Calculated properties

SrCaCd2O4 (Cmmm) / DFT-r2SCAN / atomic volume: 14.1 A^3/atom
Ba4B2ON4 (Cmce) / DFT-r2SCAN / mean Ba Bader volume: 25.2 Å^3 / mean B Bader volume: 3.4 Å^3 / mean O Bader volume: 14.9 Å^3 / mean N Bader volume: 22.2 Å^3
stannite-type Cu2CdSnSe4, Cu vacancy / DFT-HSE06 / acceptor ionization energy (-1/0): 0.04 eV / E_CBM - E(-1/0): 0.57 eV
CaAgIn4 (Cmcm) / DFT-r2SCAN / G: 20.4 GPa / Young's modulus E: 54.1 GPa / Poisson's ratio: 0.32 / calculated density: 6.79 g/cm3 / bulk modulus −V(∂P/∂V): 51.3 GPa / universal elastic anisotropy index: 0.61
Cu3AsS4 (I-42m), +3% uniaxial strain along [100] / r2SCAN+rVV10 / computed energy band gap: 0.00 eV [experimental value: unstrained Cu3AsS4 (I-42m): band gap = 1.2 eV]
MoWAl6 (C2/m) / DFT-PBEsol / ΔE_f: -0.18 eV/atom
a-Ta–Zr–Hf–O (20.6 at.% Ta, 7.5 at.% Zr, 1.8 at.% Hf and 70.1 at.% O) / r2SCAN with HSE06's shift (remark: a learned potential made the glass) / computed band gap energy by the Tauc method: 4.686 eV / refractive index at a wavelength of 633 nm: 2.143
Dy4Zr3O12 (P-1) / DFT-r2SCAN / minimum Zr–O interatomic distance: 2.06 angstrom / minimum Dy–O interatomic distance: 2.22 angstrom